HSE06 hybrid DFT predicts that a neutral Se-on-S antisite (site 7 of 7) in Cd5Zn3S7Se (space group P3m1) (48-atom cell, from the pure elements) (remark: doubtful: it includes the strain energy of another functional's geometry) has a formation energy E_f of 0.1 eV. r2SCAN meta-GGA gives Rh2ZnGa (space group P4/mmm) a free-carrier plasma energy without interband screening of 6.03 eV, a smallest principal Drude plasma energy ħω_p of 5.98 eV, an energy of the lowest plasmon mode of 19.06 eV, a solar absorptivity of the opaque material of 43 %, a luminous transmittance of a 10 nm thick film of 26 % and a width of the photon-energy range with hyperbolic dispersion of 0.00 eV. r2SCAN meta-GGA gives AlGe2ScZn (space group #156) a R(450 nm) of 55 %, a R(550 nm) of 45 %, a R(633 nm) of 48 % and a R(650 nm) of 49 %. r2SCAN+U+rVV10 gives AgCoF6 (space group #2) a volume per atom of 13 Å3/atom. r2SCAN+rVV10 predicts that Pt2SeTe2 (space group #166) has a lightness (L*) of 82, an a* of 2, a colour coordinate b* of 6 and a CIELAB chroma of 6. MS2 gives BaCuF6Sn (space group #5) a magnetization M of 0.1 μ_B/atom. r2SCAN meta-GGA gives Al4C5ClTa2Ti8 (space group #160) (middle pair) a density of states within about 0.4 eV of the Fermi energy of 0.408 states/eV per atom. r2SCAN+rVV10 predicts that the Nb2O5(111)/Ru(0001) interface has an interfacial separation of 1.89 Å. r2SCAN meta-GGA gives GeSeSnTe(11-20) surface (space group #160) (slab thickness = 8.4 Å) an E_surf of 0.2 J/m^2. r2SCAN meta-GGA gives TaMo5W3 (space group Imm2) a ρ_calc of 13.97 g/cm³, a mean NN distance of 2.727 Å, a cell parameter a of 3.173 Å, a cell length b of 9.529 Å, a unit-cell parameter c of 9.532 Å and an average bond length from W to its 8 closest atoms of 2.749 Å. HSE06 hybrid DFT gives a Tl atom occupying an Al lattice site in AlAu (space group #62) (25% Tl-doped) a density of states within about 0.4 eV of the Fermi energy of 0.217 states/eV per atom. r2SCAN+rVV10 with HSE06 band edges gives Al on Sb's site in Sr3AlSb3 (space group Cmce) (site 8f at 0 0.21 0.39) a (+/0) CTL above the VBM of 0.18 eV, a (+/0) CTL below the CBM of 0.85 eV, a (0/-) CTL above the VBM of 0.47 eV and a (0/-) CTL below the CBM of 0.55 eV. As measured, TeO3 (R-3c) has a volume of 11.35 Å³/atom (diffraction). TM gives TeO3 (tellurium trioxide) (space group #182) a volume per atom of 11 Å3/atom. r2SCAN+rVV10 gives CaSb2Zn (space group #139) an average imaginary part of the interband relative permittivity (800–2500 nm) of 8.4. r2SCAN meta-GGA predicts that LaPtSi (space group #109) has a volume per atom of 22 Å3/atom. r2SCAN meta-GGA gives Ba2CaGa3Pt4 (space group #115) a density of states at the Fermi energy including spin-orbit interaction of 0.53 per eV per atom.